Calculated properties

| formula | symmetry | case | experimental value | method | remark | result |
|---|---|---|---|---|---|---|
| Cl₂FOP | No. 14 | 2 GPa | - | r2SCAN+D3(BJ) | - | lowest optical-branch frequency at the BZ center (negative for an imaginary mode) 37.89 cm-1 |
| Pt₂Te₃ | No. 167 | - | - | r2SCAN+rVV10 | - | formation enthalpy -0.29 eV per atom |
| BaSc₂Y | No. 123 | - | - | r²SCAN | - | lowest optical-branch frequency at the BZ center (negative for an imaginary mode) 57.16 cm-1 |
| CuLa₃S₇Sn | No. 173 | - | - | r²SCAN | signs depend on the cell's orientation | piezoelectric charge constant (d14) 0.7 pC/N; piezoelectric charge constant (d15) 4.0 pC/N; piezoelectric charge constant (d31) 24.4 pC/N; piezoelectric charge constant (d33) -64.3 pC/N |
| MoN₄Na₂Si | No. 82 | - | - | LDA | - | cell volume per atom 13.1 Å3/atom |
| BiGaO₆W | No. 149 | - | - | PET-OMat-S (machine-learned potential) | without LO-TO splitting | highest-frequency Γ mode without LO–TO splitting 752 cm-1 |
| Ba₃NiO₄ | No. 139 | - | - | PET-MAD-S 1.6 (machine-learned potential) | - | lowest optical-branch frequency at the BZ center (negative for an imaginary mode) -53.09 cm-1 |
| GaSe₃Ti | No. 11 | - | - | r2SCAN+rVV10 | - | cell volume per atom 23.5 Å3/atom |
| Sc4AsTe2Se | P2/m | - | - | r²SCAN | - | reflectance at 450 nm 26 %; reflectance at 550 nm 27 %; reflectance at 633 nm 30 %; reflectance at 650 nm 30 % |
| HgSr | No. 221 | - | - | r²SCAN | - | real relative permittivity (n² − k²) at 633 nm -9.6; imaginary part of the dielectric function at 633 nm 7.3 |
| AlNi₉Sn₂ | No. 123 | - | - | r²SCAN | - | elastic stiffness C11 276 GPa; elastic stiffness C12 144 GPa; elastic stiffness C13 154 GPa; elastic stiffness C33 256 GPa; elastic stiffness C44 118 GPa; elastic stiffness C66 118 GPa |
| C₂₀H₁₉ClN₂O | No. 1 | - | volume = 10.03 Å³/atom (296 K, diffraction) | r2SCAN+rVV10 | - | cell volume per atom 9.3 Å3/atom |
| C₃₆H₃₀N₄ | No. 2 | - | - | r2SCAN+rVV10 | - | energy above the convex hull 197 meV/atom; cohesive energy (E_coh) 5.21 eV per atom; crystallographic density Dx 1.30 g/cm^3 |
| Sr3Au8 | Immm | - | - | r²SCAN | - | L* (CIELAB colour) 75; CIELAB a* 3; colour coordinate b* 10; chroma in the CIE L*a*b* colour space 10 |
| Sm3Si6N11 | P4bm | - | - | r²SCAN | 4f levels left out | upper limit of the energy barrier to polarisation reversal 335 meV/atom; intrinsic coercive field Ec (upper bound) 56.4 MV/cm; total-energy difference E(nonpolar reference) − E(polar) 335 meV/atom |
| CaCo₃Ga₂ | No. 191 | - | - | r²SCAN | - | net magnetic moment μ 0.00 μB/atom |
| CuAu(101) on Re-ended ReB2(0001) (rhenium diboride structure) | - | - | - | r2SCAN+rVV10 | - | ideal work of separation (W_sep) 3.68 J/m2; min(W_sep, 2γ_metal) 2.81 J/m2; contact angle θ 0 deg; interlayer distance at the interface 2.22 Å |
| Ca₂Hf₃S₈ | No. 12 | temperature: 300 K | - | r²SCAN | - | phonon frequency below which 50% of the heat is carried 35 cm-1; phonon frequency below which 90% of the heat is carried 96 cm-1 |
| La2AsBr2 | P-3m1 | - | - | r2SCAN+rVV10 | - | electric field gradient (EFG) Vzz at lanthanum nuclei 0.65 ×10²¹ V/m²; ηQ(La) 0.00; magnitude of e²qQ/h at the La site 3.23 MHz; highest La NQR frequency 0.693 MHz; electric field gradient (EFG) Vzz at arsenic nuclei 0.90 ×10²¹ V/m²; ηQ(As) 0.00 |
| AlH₅Ra | No. 33 | - | - | r²SCAN | - | mean atoms-in-molecules (AIM) basin volume for Ra 29.3 Å³; mean atoms-in-molecules (AIM) basin volume for Al 4.6 Å³; mean atoms-in-molecules (AIM) basin volume for H 10.8 Å³ |
| BaGdAuSe3 | Cmcm | - | - | r2SCAN+rVV10 | without LO-TO splitting | highest-frequency Γ mode without LO–TO splitting 184 cm-1 |
| Ca₆GeO₈ | No. 225 | temperature: 600 K | - | r²SCAN | - | phonon frequency below which 50% of the heat is carried 78 cm-1; phonon frequency below which 90% of the heat is carried 229 cm-1 |
| NaBiNiO4 | Imma | - | - | r2SCAN+U | - | mh* along a 0.79 m_0 |
| C₄H₁₀CuIN₂ | No. 12 | conduction-band electrons | - | r2SCAN + SOC | - | (S²σ/τ)_max at T = 300 K 3.8 ×10¹⁰ W/(m K² s); (S²σ/τ)_max at T = 600 K 10 ×10¹⁰ W/(m K² s); (S²σ/τ)_max at T = 900 K 19 ×10¹⁰ W/(m K² s) |
| As₂CaGa₂ | No. 194 | Te(As), growth conditions giving the lowest defect formation energy | - | r2SCAN with HSE06 band edges | further charges may be stable | formation energy with the Fermi level at midgap 1.82 eV |
| Ru2CuAl3 | P4/mmm | - | - | MS2 | - | N(E) within ~0.2 eV of EF 0.287 states/eV per atom |
| KMgPO₄·H₂O | No. 31 | conduction-band electrons | - | HSE06 + SOC | - | Seebeck coefficient S at T = 300 K and doping concentration 1e+18 cm⁻³ -398 μV/K; Seebeck coefficient S at T = 300 K and doping concentration 1e+19 cm⁻³ -208 μV/K; Seebeck coefficient S at T = 300 K and doping concentration 1e+20 cm⁻³ -66 μV/K |
| Ni₄Sb₃SnSr₂ | No. 115 | - | - | r²SCAN | - | bandwidth of hyperbolic dispersion 0.00 eV; mean imaginary part of the interband dielectric function from 800 to 2500 nm 24 |
| Cl₆RbSbSr | No. 149 | - | - | r2SCAN+rVV10 | - | NN Sb–Cl separation 2.67 Å; NN Sr–Cl separation 2.88 Å; NN Rb–Cl separation 3.24 Å |
| Si₄₀N₄₀O₂₀ glass | - | Hᵢ, averaged over sites | - | HSE | this method failed its lab check in oxides; a learned potential made the glass; only 6 of 12 sites gave a value | effective U for charge state 0 -1.65 eV |
| In₂Zn | No. 225 | - | - | r²SCAN | - | number of electrons in occupied 3d states per Zn atom 9.9; DOS-weighted average of E − EF over occupied Zn 3d states -7.87 eV; number of electrons in occupied 5s states per In atom 1.3; DOS-weighted average of E − EF over occupied In 5s states -5.29 eV; number of electrons in occupied 5p states per In atom 2.2; DOS-weighted average of E − EF over occupied In 5p states -3.40 eV |
| AcCo4O8 | C2/m | - | - | r2SCAN+U shifted to the HSE06 gap | - | computed excess of the optical onset over the energy gap 0.32 eV; photon energy at which the direct absorption coefficient reaches 10 μm⁻¹ 2.72 eV; direct contribution to the absorption coefficient at 589 nm 0.00 per μm; maximum theoretical PV efficiency for a 0.5-micrometer-thick absorber (direct absorption only) 9.4 % |